Laboratory data

[experimental] La3GaBr3 (Pm-3m, 7 atoms per cell, diffraction): unit-cell volume = 224.2 Å³